Computed values

We ran r2SCAN on ZnCrO4 (I41/amd) and found that its mass density is 4.50 g cm⁻³ and its cohesive energy is 4.40 eV/atom.

We ran r2SCAN on tetragonal Rb₂NaAuO₂ (I4/mmm, No. 139) and found that its mass density is 4.98 g cm⁻³ and its cohesive energy is 3.01 eV/atom.

When tetragonal Eu₂MgSi₂O₇ (P-42₁m, No. 113) is calculated with r²SCAN, quasi-harmonic to first order, the average linear CTE at 300 K (r2SCAN) is 9.1 ppm/K, the r²SCAN mean coefficient of linear thermal expansion (CLTE) between 300 and 1000 K is 10.3 ppm/K, the r2SCAN Grüneisen parameter γ at 300 K is 1.20 and the isochoric temperature derivative of pressure at 300 K from r2SCAN is 2.56 MPa/K.

We ran PBEsol on wurtzite SiC and found that its a-axis length is 3.075 Å, its unit-cell parameter c is 5.047 Å, its mass density is 3.221 g cm⁻³, its average nearest-neighbor distance is 1.883 Å, its minimum distance from C to its nearest neighbors is 1.883 Å and its first-shell C bond distance (max.) is 1.897 Å. As measured, it has a = 3.081, c = 5.039 Å (α, wurtzite) and a density of 3.2 g/cm³ (2H wurtzite, single crystal, X-ray density, X-ray diffraction).

We ran LDA on zinc blende SiGe (biaxial ε∥ = -1%, (001) plane) and found that its directionally averaged hole effective mass (harmonic mean) is 0.167 m_0, its total energy per atom referenced to zero strain is 2.148 meV atom⁻¹ and its mean in-plane normal stress in the tension-positive convention is -1.698 GPa.

When Li2Pt3 (R-3m) is calculated with r2SCAN, the atomic volume is 14 A^3/atom.

We ran r2SCAN on rhombohedral Mn₂Ni₃RuGa₂ (R3m, No. 160) and found that its mass density is 8.75 g cm⁻³, its E_hull (compound itself excluded from the hull) is 18 meV atom⁻¹, its cohesive energy is 4.41 eV/atom and its N(EF) is 0.41 per eV per atom.

When tetragonal Li₄Pt₃AuH₄ (P4/mmm, No. 123) is calculated with phonons alone in r²SCAN, at 300 K, the electron λ_mfp (300 K, r2SCAN) is 29.2 nm.

When tetragonal Ca₄MnO₅ (I4/m, No. 87) (double counting: following, kelvin: 600) is calculated with PBEsol+DMFT at 600 K, the smaller of the magnetic-ion shares of the valence and conduction band edge states in DMFT, taken as 0 when no gap exists or a wide band sets it is 10 % and the mean long-time local moment on manganese in dynamical mean-field theory is 4.9 Bohr magnetons.

We ran PBEsol+D3(BJ) on trigonal GaBP₂ (P3m1, No. 156) and found that its shear modulus (VRH average) is 78.69 GPa, its polycrystalline Young's modulus (Hill) is 192.5 GPa, its elastic constant C11 is 215.5 GPa, its elastic constant C12 is 55.33 GPa, its elastic constant C13 is 47.63 GPa and its elastic constant C33 is 326.2 GPa.

When WGeC2 (R3m) (on the lattice of WSiC2) is calculated with LAK, the calculated energy band gap is 0.0 eV.

When Li3Pd2ZnGe2 (P-4m2) is calculated with r2SCAN, the atomic volume is 14 A^3/atom.

We ran PET-MAD-S 1.6+D3(BJ) (machine-learned potential) on 2H-AlN (biaxial ε∥ = +2%, (0001) plane) and found that its total energy per atom referenced to zero strain is 10.94 meV atom⁻¹ and its mean in-plane normal stress in the tension-positive convention is 8.184 GPa.

We ran r²SCAN on GaAs grown in a hydrogen ambient (10^−1 bar, 1000 °C, anion share 0.7) with Zn at a doping level of 10^20.7 cm⁻³ and given a post-growth anneal at 475 °C and found that its log10 of the p-type carrier density in 1/cm³ is 20.70 and its log₁₀(solubility/cm⁻³) is 20.83.

When Li8Ba2Cd9 (R-3m) is calculated with r2SCAN, the mass density is 4.94 g cm⁻³, the E_hull (compound itself excluded from the hull) is 41 meV atom⁻¹, the cohesive energy is 1.61 eV/atom and the N(EF) is 0.49 per eV per atom.

We ran r2SCAN on chalcopyrite CuBS₂ and found that its calculated Eg^dir is 1.95 eV. As measured, CuBS2 (I-42d) has an optical gap of 3.61 eV (at an unstated temperature, by diffuse reflectance, on a powder).